Calculated properties

Pb₆S₅ [C2/m], thallium dopant on a lead site (Tl_Pb) (site 2 of 2), sublattice concentration 1/18 | r2SCAN meta-GGA | calculated largest energy gap near the Fermi level 0.250 eV | calculated E_gap (HOMO-LUMO) 0.000 eV
As₂Se₃ (diarsenic triselenide) [P-3m1], holes | r2SCAN with spin–orbit coupling (remark: The undoped crystal's own electrons and holes change the coefficient by 10 μV/K or more up to 10¹⁸ per cm³ at 600 K and up to 10¹⁹ at 900 K, and the second set's often at heavier doping and lower temperature too. Those values, of which some even have their sign reversed, hang on the gap, and on giving electrons and holes the same relaxation time. r2SCAN usually makes a gap too narrow. HSE06 gives these bands a gap of 0.83 eV) | largest ratio of power factor to scattering time at 300 K 28 ×10¹⁰ W/(m K² s) | largest ratio of power factor to scattering time at 600 K 71 ×10¹⁰ W/(m K² s) | largest ratio of power factor to scattering time at 900 K 100 ×10¹⁰ W/(m K² s)
TiIrPt [P6₃/mmc], (11-20) surface plane, d_slab = 8.7 Å | r2SCAN meta-GGA | average DOS within approximately ±0.2 eV of the Fermi level 0.618 states/eV per atom
PdPt₄Ag₄ [I4/mmm] | r2SCAN meta-GGA | formation enthalpy 0.01 eV atom⁻¹
Ba₂GaWO₆ [R-3m] | r2SCAN+U | hole effective mass in the ab plane 6.9 m_0 | hole effective mass along the c axis 2.3 m_0
Tl3Np3ZrS8 [R-3m] | r2SCAN+rVV10 | energy above the convex hull 45 meV per atom | cohesive energy (E_coh) 5.04 eV atom⁻¹ | theoretical density 6.68 g/cm³ | E_form (SOC) -1.451 eV atom⁻¹
BaSr₄S₅ [Immm], for T = 300 K | r2SCAN+rVV10 | lattice heat conductivity 6.6 W m-1 K-1 | monoisotopic lattice thermal conductivity 6.7 W m-1 K-1 | κ_lat (grain size 100 nm) 3.7 W m-1 K-1 | phononic thermal diffusivity 4.8 mm²/s | volumetric heat capacity at constant volume 1.39 MJ/(m³ K) | heat-capacity-weighted anharmonic linewidth-to-frequency ratio in percent 1.3
NiNb4C2S4 [P2/m] | r2SCAN meta-GGA | formation enthalpy -0.95 eV atom⁻¹
ScHf₃Ge₄ [Pm] | r2SCAN meta-GGA | average volume per atom 18.3 Å3/atom
Li₇FeN₄ [P2₁/m] | r2SCAN meta-GGA | magnetic polarization J 0.33 T | spin polarization P at the Fermi energy 100 %
P₂Te [C2/m] | r2SCAN+rVV10 | stiffness matrix element C46 0.7 GPa
Fe3Ir [P4/mmm], (001) surface, ending in half a plane of Fe over FeIr | r2SCAN meta-GGA | surface relaxation Δz of the outer Fe atoms (relative to the slab center, outward positive) -0.08 Å
Nb2O5 [Pmmn] | rev-vdW-DF2 | average volume per atom 14.2 Å3/atom [experimental value: Nb2O5 (C2/c): volume 11.91 Å³/atom (diffraction)]
zirconium silicate (110) [I4₁/amd]/iron(110) [Im-3m] stack | r2SCAN+rVV10 (remark: this method missed its lab check) | zero-frequency relative permittivity of the film in the normal direction 12.4
AuCu3-type YSn₃ [Pm-3m] | r2SCAN meta-GGA | L* value 88 | CIE 1976 a* coordinate -1 | b* 2 | C*_ab 2
Sc₂HfRh₃Ge₃ [Amm2] | r2SCAN meta-GGA | avg. Bader vol. (Sc) 10.6 Å^3 | avg. Bader vol. (Hf) 13.8 Å^3 | avg. Bader vol. (Rh) 19.4 Å^3 | avg. Bader vol. (Ge) 18.0 Å^3